Calculated properties

When Ti2N2O (Cmc2_1) (under uniaxial strain of -4.5% in the [100] direction, other dimensions fixed) is calculated with PBE, the strain energy is 17.41 meV atom⁻¹ and the uniaxial stress σ (positive in tension) is -6.528 GPa.
When AuAgI2 (I-42d) is calculated with r²SCAN+rVV10, the electron effective mass m* is 0.14 m₀.
As measured, CuI (F-43m) has a volume of 27.74 Å³/atom (diffraction). We ran vdW-DF-cx on CuI (Pmm2) and found that its cell volume per atom is 26.2 A^3/atom.
We ran PBE on RuPuB2 (Pnma) and found that its net magnetic moment μ is 1.08 μB per atom.
We ran PBE on ScYGaN3 (P3m1) (remark: doubtful: it includes the strain energy of another functional's geometry) and found that its formation enthalpy is -1.13 eV/atom.
When In2BP3 (I-4m2) is calculated with PBEsol, the Debye temperature from elastic constants is 361.3 K.
When B2 AuMg (Pm-3m) is calculated with optB88-vdW, the Debye temperature from elastic constants is 222.0 K.
We ran PBEsol on VNbC (P3m1) and found that its density is 7.042 g/cm3, its mean nearest-neighbour distance is 2.076 angstrom, its lattice parameter a is 2.999 angstrom, its lattice parameter c is 4.719 angstrom and its V-site bond length averaged over the 3 nearest neighbours is 2.030 angstrom.
We ran r²SCAN+rVV10 on Ti2ZrS6 (P2_1/m) and found that its cell volume per atom is 20.5 A^3/atom.
When MoTaHf (I4mm) is calculated with PBEsol with the coupling to phonons, the Sommerfeld coefficient is 16.01 mJ/(mol K²).
When ordered Cd0.5Zn0.5S0.5Se0.5 (P3m1) is calculated with LDA, the cell volume per atom is 22.9 A^3/atom.
We ran PBEsol on VTiCN (P3m1) and found that its net magnetic moment μ is 0.14 μB per atom.
We ran r2SCAN on the (112) face of TiCa2O4 (Pnma) and found that its surface energy γ is 1.13 J m⁻².
When ScTeBr (Pmmn) is calculated with r²SCAN+D4, the electron effective mass for density of states calculations is 2.55 m₀, the minimum energy separation to the next conduction band for states near the CBM is 0.00 eV, the m*_e along the lightest axis is 1.07 m₀, the electron effective mass in the heaviest direction is 2.55 m₀, the vertical energy gap from the conduction band edge to the next band up is 0.00 eV and the m*_DOS,h is 1.04 m₀.
When the (100) surface of BaFe2PAs (I4mm) (3.8 Å film) is calculated with r2SCAN (remark: doubtful: it includes the strain energy of another functional's geometry), the surface energy γ is 1.39 J m⁻².
When NiLa2CaO6 (Cmc2_1) is calculated with r²SCAN+U, the density is 5.14 g/cm3, the energy relative to the most stable decomposition products is 196 meV atom⁻¹ and the Fermi-level density of states is 0.30 per eV per atom.